Computed values

rock-salt rubidium bromide by GGA-PBE -> cell volume per atom 43 Å^3/atom [observed: volume 40.65 Å³/atom (diffraction)]
V5Ge3 in No. 140 by r2SCAN meta-GGA -> cell volume per atom 14 Å^3/atom [observed: V5Ge3 (P63/mcm): volume 14.23 Å³/atom (diffraction)]
calcium scandium germanate in No. 230 by r2SCAN meta-GGA -> cell volume per atom 12 Å^3/atom [observed: volume 12.24 Å³/atom (diffraction)]
Na6O2(O2) in No. 2 by r2SCAN+rVV10 -> cell volume per atom 14 Å^3/atom